formula, space group, case, method, calculated min. direct gap [eV], experiment
Hg4Zn2S3Te3, P3m1, at 6 GPa, B3LYP, 0.582, -
ZnIn2ZrN4 (zinc indium zirconium nitride), I-4, -, HSE06 hybrid DFT, 2.851, -
Sn2HfGeO6, R3, -, TM, 2.647, -
ordered Mg0.5Zn0.5Se, Pmc2_1, "(010) surface plane, thickness t = 21.3 Å", PBEsol+D3, 1.909, -
guanajuatite (Bi2Se3), -, +0.75% uniaxial deformation along [010], HSE06 hybrid DFT, 1.497, "unstrained Bi2Se3 (quintuple-layer structure, R-3m): band gap 0.3 eV (ARPES)"
CuK5O2Te, P4/mmm, -, GW (G0W0 from HSE06), 2.964, -